First-principles data

| Compound | Space group | System | Functional | Volume [Å³ per atom] | experimental value |
|---|---|---|---|---|---|
| thorium oxyselenide (ThOSe) | P4/nmm, #129 | - | r2SCAN | 19 | volume 19.10 Å³/atom (diffraction) |
| Cs2PbSn | C2/c, #15 | - | r2SCAN | 50 | - |
| CaThCoH5 | I4mm, #107 | - | r2SCAN | 11 | - |
| WNiSi | Cmcm, #63 | - | r2SCAN | 12 | - |
| InAlO3 | Cm, #8 | - | PBE | 12 | - |
| Mn4IrPt3 | I4/mmm | - | PBE | 14 | - |
| Na2SrP4O12 | C2 | - | PBEsol | 14 | Na2SrP4O12 (P4/nbm): volume 12.74 Å³/atom (diffraction) |
| ordered Sr0.5Ca0.5Zr0.5Ti0.5O3 | P4/n, #85 | uniaxial strain ε = -1.2% along [110] | rigid-ion Morse (force field) | 13 | - |
| NaBe2BO3F2 | R32, #155 | under 5 GPa pressure | r2SCAN | 9 | NaBe2BO3F2 (C2) at ambient pressure: volume 10.66 Å³/atom (diffraction) |
| Mo3Ag | Pm-3m | - | vdW-DF2 | 17 | - |
| magnesium telluride (MgTe) | Cmc21, #36 | - | LDA | 32 | MgTe (P63mc): volume 33.00 Å³/atom (diffraction) |
| γ-molybdenum monocarbide | - | under 10 GPa pressure | r2SCAN | 10 | - |
| GaPH3Cl | Cm | - | r2SCAN+D4 | 17 | - |
| Cs2CdSe2 | Ibam, #72 | - | r2SCAN+rVV10 | 38 | - |
| rock salt tantalum carbide | Fm-3m, #225 | under 6 GPa pressure | LDA | 11 | TaC (Fm-3m) at ambient pressure: volume 11.04 Å³/atom (diffraction) |
| ScRh2Pb | I4/mmm, #139 | - | r2SCAN | 17 | - |